Compound  Space group  Case  Theory  Remark  Result  measured
CrH2P3O10  P2_1/c  -  r²SCAN+U  -  theoretical band-gap energy 3.6 eV  -
In8Sr3BaGe15  R3  -  DFT (r2SCAN)  -  modulus of rigidity 23 GPa; modulus of elasticity in tension 59 GPa  -
HgRa3Ge2O8  P-3m1  -  hybrid DFT (HSE06)  -  theoretical band-gap energy 3.2 eV  -
C15H11NO4S  P-1  -  hybrid DFT (HSE06)  -  theoretical band-gap energy 3.6 eV  -
Ti2Mo2S3Te5  P3m1  -  vdW-DF2  -  mean atomic volume 27 Å³ per atom  -
TiP-type HfAs  P63/mmc  -  the Boltzmann equation for a metal (on r²SCAN's electron-phonon coupling, with PBEsol's spin-orbit correction)  -  r2SCAN electron mean free path at 300 K, including any spin-orbit correction 7.6 nm; ρph(300 K) from r2SCAN with any SOC correction 46.97 uOhm cm; 300 K resistivity of 8-nm-wide square nanowires from r2SCAN, corrected for spin-orbit interaction where applicable 65.0 uOhm cm; τ_Drude (300 K, r2SCAN, SOC-corrected where applicable) 14.9 fs; ρ_max/ρ_min over directions (r2SCAN, SOC-corrected where applicable) 1.84; lowest principal value of ρe-ph at 300 K from r2SCAN with any correction for spin-orbit interaction 39.84 uOhm cm  -
MgK2Cl3F  Immm  -  DFT (r2SCAN)  -  E_f -2.5 eV atom⁻¹  -
KHAs2O6  P21/c  -  DFT (r2SCAN)  -  mean atomic volume 13 Å³ per atom  volume 13.29 Å³/atom (293 K, diffraction)
Co4IrNb  F-43m  neutral interstitial N (N_i), 24-atom cell  r²SCAN+rVV10  -  density of states within about 0.4 eV of the Fermi energy 0.871 states/eV per atom; spin polarisation of the electronic states near the Fermi level -51.04 %; cell spin magnetic moment 27.95 Bohr magnetons; largest single-site spin moment (m_max) 1.933 Bohr magnetons  -
TaMnMgO6  P4_2nm  -  r²SCAN+U  -  mean atomic volume 11 Å³ per atom  -
Zn2K2O3  P2_1/c  interstitial Ag (Ag_i)  a hydrogen-like model (on r²SCAN's band mass)  a hydrogen-like estimate  position of the defect's donor level below E_CBM 0.04 eV  -
YNaTe4  P4/nbm  -  DFT (r2SCAN)  -  incompressibility 31 GPa  -
PdFeBi2O6  P2_1/c  -  r²SCAN+U  -  E_f -1.2 eV atom⁻¹  -
Ta4AlGe  P4/mcc  -  DFT (r2SCAN)  -  ⟨V_Bader⟩(Ta) 17.6 Å^3; ⟨V_Bader⟩(Al) 13.7 Å^3; ⟨V_Bader⟩(Ge) 17.1 Å^3  -
Ag3SnBr2F6  C2/m  -  DFT (r2SCAN)  -  intraband plasma frequency 1.24 eV; rms electron group velocity at EF 1.69 ×10⁵ m/s; electrical resistivity times electron MFP 56.6 ×10⁻¹⁶ Ω m²; min. plasma freq. 0.85 eV; maximum plasma energy ħω_p 1.57 eV; ρλ product along the best axis 37.5 ×10⁻¹⁶ Ω m²  -
CuNi12Ge3  P4/mmm  -  DFT (r2SCAN)  -  elastic constant C11 292 GPa; elastic constant C12 168 GPa; elastic constant C13 171 GPa; elastic constant C33 287 GPa; elastic constant C44 120 GPa; elastic constant C66 118 GPa  -